Crystal & Space group & System & Theory & Calculated E$_{gap}$ [eV] & measured \\
\hline
Fe$_{2}$Hf$_{3}$Si$_{4}$ (010) surface & C2/m & 3.9 Å film & HSEsol & 0.00 & - \\
iron diboride & Pmmn & - & DFT-r2SCAN & 0.00 & - \\
CsCuSnF$_{6}$ & P312 & - & DFT-r2SCAN & 0.51 & - \\
CuAu-ordered copper thiogallate & - & - & DFT-r2SCAN & 0.89 & CuGaS2 (phase not stated): band gap 2.4 eV (approximate) \\
KSr2GdSn12O16 & P3 & - & DFT-r2SCAN & 1.96 & - \\
Sr$_{2}$MgAs$_{2}$ & Cmc2$_{1}$ & - & DFT-HSE06 & 1.84 & - \\
ordered Mg$_{0.75}$Zn$_{0.25}$O & Pm$\bar{3}$m & at 20 GPa & HSEsol & 4.71 & - \\
Ag$_{2}$Ni$_{2}$SbO$_{6}$ & C2/m & - & r2SCAN+U & 0.00 & - \\
KNa$_{2}$HgF$_{6}$ & R3 & - & DFT-r2SCAN & 0.00 & - \\
RbCoH4 & C2/m & - & DFT-HSE06 & 2.19 & - \\
NbV$_{3}$O$_{4}$(AsO$_{4}$)$_{4}$ & P4 & - & DFT-HSE06 & 3.45 & - \\
orthorhombic ZnSiN2 & Pna21 & - & G0W0 with spin-orbit coupling & 5.23 & - \\
UPu2S4 & Pbam & - & DFT-r2SCAN & 0.00 & - \\
KFePt$_{3}$O$_{8}$ & Cm & - & DFT-HSE06 & 2.87 & - \\
ZnZr$_{6}$N$_{4}$ & Cmcm & - & DFT-HSE06 & 0.00 & - \\
NbSeSH & R3m & -3% uniaxial strain along [11-20] & TM & 1.54 & - \\
In$_{2}$O(TeO$_{3}$)$_{2}$ & C2/c & - & DFT-HSE06 & 4.00 & - \\
Fr$_{3}$(B$_{12}$H$_{12}$)Br & R$\bar{3}$m & - & DFT-HSE06 & 5.66 & - \\
La$_{2}$Ni$_{3}$OsSi$_{4}$ & P$\bar{4}$m2 & - & DFT-r2SCAN & 0.00 & - \\
zinc oxysulphate & Cmcm & - & DFT-HSE06 & 5.62 & - \\
caesium guanidinate & Pnma & - & DFT-HSE06 & 5.53 & - \\
Zn2GeO4 & I-42d & - & DFT (LDA) & 1.90 & Zn2GeO4 (willemite, R-3): band gap 4.6 eV \\
ordered Mg$_{3.75}$Hg$_{0.25}$In & P4/mmm & - & DFT-r2SCAN & 0.00 & - \\
hexagonal perovskite Ba$_{5}$Nb$_{4}$O$_{15}$ & - & - & DFT-HSE06 & 4.14 & band gap 3.59 eV (powder, UV-vis diffuse reflectance) \\